Simulation summary

| compound | space group | case | measured | method | remark | result |
|---|---|---|---|---|---|---|
| Co0.5Mg0.5CrO4 | Cmcm | randomly substituted solid solution | - | r²SCAN+U | - | site-averaged size of the atomic-sphere spin moment on cobalt 2.58 μB |
| tetragonal Os2USi2 | I4/mmm | - | - | r²SCAN | - | elastic constant C11 305 GPa; elastic constant C12 148 GPa; elastic constant C13 120 GPa; elastic constant C33 320 GPa; elastic constant C44 98.2 GPa; elastic constant C66 137 GPa |
| wurtzite-derived Zn2PN3 | - | - | band gap = 4.2 eV (powder, N K-edge X-ray emission and absorption spectroscopy) | HSE06 | - | computed bandgap energy 4.2 eV |
| tetragonal RhNiTa2 | P4mm | - | - | r²SCAN | - | absorptive part ε_2 of the interband dielectric function averaged from 800 to 2500 nm 45 |
| Si0.79B0.21O1.332N0.376 glass | - | - | - | r²SCAN with HSE06's shift | a learned potential made the glass | computed optical gap E_opt from Tauc extrapolation 5.914 eV; refractive index at a wavelength of 633 nm 1.574 |
| HgCdO2 | C2/m | - | - | r²SCAN | - | bulk elastic modulus 57 GPa |
| Rb2RuO4 | Pnma | - | - | r²SCAN | - | energy above hull (E_hull) 0.0 meV/atom; energy of cohesion 4.21 eV per atom; density 4.01 g/cm^3 |
| trigonal CdPb5SeTe5 | P3m1 | - | - | PBEsol | - | ΔH_f -0.4 eV per atom |
| hexagonal delafossite CuScO2 | - | - | CuScO2 (phase not stated): optical gap = 3.3 eV | GLLB-SC | - | computed bandgap energy 4.4 eV |
| orthorhombic Ga3InP3As | Amm2 | ε_[001] = -1%, uniaxial | - | MACE-MPA-0+D3(BJ) (machine-learned potential) | without LO-TO splitting | maximum zone-center phonon frequency (no LO-TO splitting) 362 1/cm |
| C15H15N3O5S | P-1 | - | - | r²SCAN+rVV10 | - | ΔH_f -0.3 eV per atom |
| tetragonal NH4AgBr3 | P-4m2 | - | - | r²SCAN | - | shortest N–H bond length 1.03 Å; shortest Ag–Br bond length 2.66 Å; shortest H–Br bond length 2.68 Å |
| monoclinic Zr3Sc2Si4 | P21/c | - | - | r²SCAN | - | interband ε_2 at 0.5 eV 66; interband ε_2 at 0.75 eV 42; interband ε_2 at 1 eV 25; interband ε_2 at 1.25 eV 16; interband ε_2 at 1.5 eV 17; interband ε_2 at 2 eV 16 |
| triclinic ordered RuAl0.75In2.25 | P1 | (001)-plane biaxial strain: +2.4%, cell clamped out of plane | - | PBEsol | - | lowest zone-center optical phonon frequency (negative if imaginary) 48.26 1/cm |
| TaNbRu | I4mm | - | - | HSE06 | - | density of states within about 0.2 eV of the Fermi energy 0.560 states/eV per atom; average v_F 5.069 10⁵ m/s |
| tetragonal Ag2KSbS4 | I-42m | after r2SCAN+rVV10 structural relaxation | - | PBE0 | - | computed bandgap energy 1.9 eV |
| TiAl3(001)/AlInP2(100) [zincblende (110)] stack | - | - | - | r²SCAN+rVV10 | - | shortest interfacial contact distance 2.53 Å; interfacial dipole -0.45 eV |
| monoclinic MgCe2K2Se6 | C2/m | - | - | r²SCAN+rVV10 shifted to the HSE06 gap | - | n(0) 2.42; high-frequency relative permittivity 5.87; RI at 589 nm 2.97; long-wavelength refractive-index anisotropy 0.318; optical birefringence at 589 nm 0.756; direct absorption onset at α = 1 μm⁻¹ 2.18 eV |
| La2IrZn2 | C2/m | - | - | r²SCAN | - | mean atoms-in-molecules (AIM) charge on La 1.34 e; mean atoms-in-molecules (AIM) charge on Ir -1.63 e; mean atoms-in-molecules (AIM) charge on Zn -0.52 e |
| wurtzite AlN | P63mc | Cr on Al's site | - | HSE06 | - | zero-phonon transition energy for electron capture by the q = +1 defect 3.10 eV; lattice reorganization energy λ (e⁻ capture, initial q = +1) 0.91 eV; avg. phonon energy (e⁻ capture at q = +1) 94 meV; lower bound on the HR factor for electron capture at charge +1 9.7; classical ΔE_b for nonradiative electron capture at charge +1 1.30 eV; luminescence band maximum for radiative capture of an electron by the defect with charge +1 2.18 eV |
| SrBi2Ta2O9(100) deposited on ZnGa2Se4(100) | - | - | - | r²SCAN+rVV10 with HSE06 band edges | - | valence band offset of SrBi2Ta2O9 with respect to ZnGa2Se4 -2.37 eV; conduction band offset of SrBi2Ta2O9 with respect to ZnGa2Se4 -1.06 eV |
| InGaAs (18.75% In)/InGaP (31.25% In) interface, coherently strained to (110)-oriented GaAs | - | - | - | HSE06 + SOC | - | conduction band offset of In0.3125Ga0.6875P with respect to In0.1875Ga0.8125As 0.339 eV; valence band offset of In0.1875Ga0.8125As with respect to In0.3125Ga0.6875P 0.529 eV; computed bandgap of In0.1875Ga0.8125As 1.057 eV; computed bandgap of In0.3125Ga0.6875P 1.924 eV |
| trigonal GdCu3O6H6Cl3 | P-3m1 | - | - | r²SCAN shifted to the HSE06 gap | - | n(0) 1.79; high-frequency relative permittivity 3.21; RI at 589 nm 1.83; long-wavelength refractive-index anisotropy 0.022; optical birefringence at 589 nm 0.037; Abbe number V_d 32 |
| cubic CuRuSc2 | Fm-3m | - | - | optB86b-vdW | doubtful: it includes the strain energy of another functional's geometry | ΔH_f -0.5 eV per atom |